Crystal & Symmetry & System & Theory & Result & experiment \\
\hline
MnPt3 & Pm-3m & with the lattice vectors of MnFe3 & r²SCAN+rVV10 & net magnetic moment μ 1.09 Bohr magnetons per atom & unstrained MnPt3 (Pm-3m): saturation moment per atom 1.01 μB \\
(210)-oriented HoPt surface & Pnma & - & r2SCAN & vacuum work function 3.45 eV & - \\